{"formula": "Pd3CaS4", "sg": "#223", "xc": "r²SCAN", "average net Bader charge per Ca atom [e]": 1.52, "average net Bader charge per Pd atom [e]": 0.37, "average net Bader charge per S atom [e]": -0.66}
{"formula": "InSr3P3", "sg": "#62", "xc": "r2SCAN+rVV10", "root-mean-square displacement of phosphorus atoms along a at 298 K [Å]": 0.099, "P rms displacement from equilibrium along b, ⟨u_b²⟩^(1/2), at 298 K [Å]": 0.091, "u_rms,∥c(P, 298 K) [Å]": 0.102}
{"formula": "Cu2MgGeSe4", "sg": "#82", "xc": "PET-OMAD-S (machine-learned potential)", "remark": "without LO-TO splitting", "maximum zone-center phonon frequency (no LO-TO splitting) [cm⁻¹]": 289}
{"formula": "SnTe", "sg": "Pm-3m", "xc": "r2SCAN+rVV10", "bare intraband plasma frequency ħω_p [eV]": 6.77, "lowest-energy plasmon [eV]": 15.55, "solar absorptance αs (opaque) [%]": 37, "daylight transmission at 10 nm thickness [%]": 14, "absorptive part ε2 of the interband dielectric function averaged from 800 to 2500 nm": 16}
{"formula": "Se", "sg": "C2221", "observed": "Se (P3221): smallest direct gap 1.95 eV (at an unstated temperature); Se (hexagonal selenium, P3121): band gap 1.8 eV (quoted experimental value)", "xc": "HSE06", "calculated smallest direct gap [eV]": 2.27, "calculated energy gap including spin-orbit interaction [eV]": 1.99}
{"formula": "PuPbRb2Te4", "sg": "#10", "xc": "r2SCAN+rVV10", "mh at 4° to [100] [m0]": 0.73, "effective mass of holes in the b direction [m0]": 1.9, "mh* (4° from c*) [m0]": 6.4}
{"formula": "HfBaN2", "sg": "#129", "xc": "r²SCAN", "elastic stiffness C11 [GPa]": 175, "elastic stiffness C12 [GPa]": 125, "elastic stiffness C13 [GPa]": 74.6, "elastic stiffness C33 [GPa]": 139, "elastic stiffness C44 [GPa]": 35.9, "elastic stiffness C66 [GPa]": 110}
{"formula": "PdFeBi2O6", "sg": "#14", "xc": "r2SCAN+U", "energy separation to the next valence band of the same spin [eV]": 0.33}
{"formula": "Al3FeLa3Si2 (10-10)", "sg": "#189", "case": "film thickness 18.3 Å", "xc": "HSE06", "electronic density of states near the Fermi level (within about 0.2 eV) [states/eV per atom]": 0.292}
{"formula": "Pd9CrSb2", "sg": "#123", "xc": "r²SCAN", "absolute value of the nuclear quadrupole coupling constant of antimony [MHz]": 11.9, "highest zero-field quadrupole resonance frequency of the Sb nuclei [MHz]": 3.56}
{"formula": "InYSiO4", "sg": "#62", "xc": "r2SCAN with independent particles and HSE06's gap, at long wavelengths", "independent-particle birefringence Δn in the long-wavelength limit": 0.258, "n(0) (IPA)": 2.16}
{"formula": "PbAm2O2", "sg": "I4/mmm", "xc": "r²SCAN", "NN Am–O separation [Å]": 2.30, "NN Pb–Am separation [Å]": 3.62}
{"formula": "HfLi2Br6", "sg": "#162", "xc": "RS-DDH", "calculated energy band gap [eV]": 5.14}
{"formula": "Cd3NbAu4", "sg": "P4/mmm", "case": "on the lattice of Mg3NbAu4", "xc": "HSE06", "calculated energy band gap [eV]": 0.00}
{"formula": "SeI3 (001)", "sg": "#12", "xc": "r2SCAN+rVV10", "surface energy per unit area [J m-2]": 0.12}
{"formula": "AuPd2Sr8", "sg": "#12", "xc": "r²SCAN", "worst-axis ρ0λ [×10⁻¹⁶ Ω m²]": 43.2}
{"formula": "MgZrPt2Zn2", "sg": "P-3m1", "xc": "r²SCAN", "plasma frequency ωp [eV]": 5.63, "vF,rms [×10⁵ m/s]": 6.19, "resistivity–mean free path product (ρλ) [×10⁻¹⁶ Ω m²]": 10.4, "lowest plasma frequency ωp [eV]": 4.83, "maximum plasma frequency [eV]": 5.98, "ρλ along the most favorable axis [×10⁻¹⁶ Ω m²]": 9.68}
{"formula": "HfLa2O5", "sg": "#63", "case": "T = 600 K", "xc": "r²SCAN", "phonon thermal conductivity [W m-1 K-1]": 2.9, "isotopically pure κph [W m-1 K-1]": 2.9, "κL at 100 nm grain size [W m-1 K-1]": 2.4, "lattice component of thermal diffusivity [mm²/s]": 1.3, "volumetric specific heat at constant volume [MJ/(m³ K)]": 2.24, "heat-capacity-weighted anharmonic linewidth (% of frequency)": 5.6}
{"formula": "NbFeCuLiO5", "sg": "#5", "xc": "r²SCAN", "formation enthalpy [eV atom⁻¹]": -2.03}
{"formula": "NiPdSi2", "sg": "P21/m", "xc": "r²SCAN", "phonon energy ħω below which 50% of the resistivity ρ(77 K) arises [meV]": 15}
{"formula": "Mg6Ca6Ba", "sg": "#71", "xc": "r²SCAN", "CIE 1976 lightness": 86, "CIELAB a*": 5, "CIELAB yellow-blue coordinate b*": 6, "metric chroma C*ab": 8}
{"formula": "YAu8Zn4", "sg": "I4/mmm", "xc": "r²SCAN", "ε′(633 nm)": -19, "dielectric loss factor ε″ at 633 nm wavelength": 13}
{"formula": "InIr5Mg2B2", "sg": "#127", "case": "Ir-193 Mossbauer data", "xc": "r²SCAN", "site-averaged isomer shift δIS (rel. to Ir metal) [mm/s]": -0.62}
{"formula": "NpK2RbBr6", "sg": "#14", "xc": "r2SCAN+U", "main component Vzz of the EFG tensor at Rb [×10²¹ V/m²]": -1.42, "ηQ(Rb)": 0.55, "absolute value of the nuclear quadrupole coupling constant of rubidium [MHz]": 4.58, "highest zero-field quadrupole resonance frequency of the Rb nuclei [MHz]": 2.40, "main component Vzz of the EFG tensor at K [×10²¹ V/m²]": 1.09, "ηQ(K)": 0.85}